Simulation summary

Cu<sub>2</sub>TiBr<sub>6</sub> in #12
functional: r2SCAN
magnetic moment: 0.0 μB/atom

CsLiMoO<sub>4</sub> in #82
functional: r2SCAN
volume: 20 Å³/atom

AlB2-type VB<sub>2</sub> in #191
functional: LDA
volume: 7 Å³/atom
lab value: volume 7.82 Å³/atom (diffraction)

ThTe<sub>3</sub> in #63
functional: rev-vdW-DF2
volume: 32 Å³/atom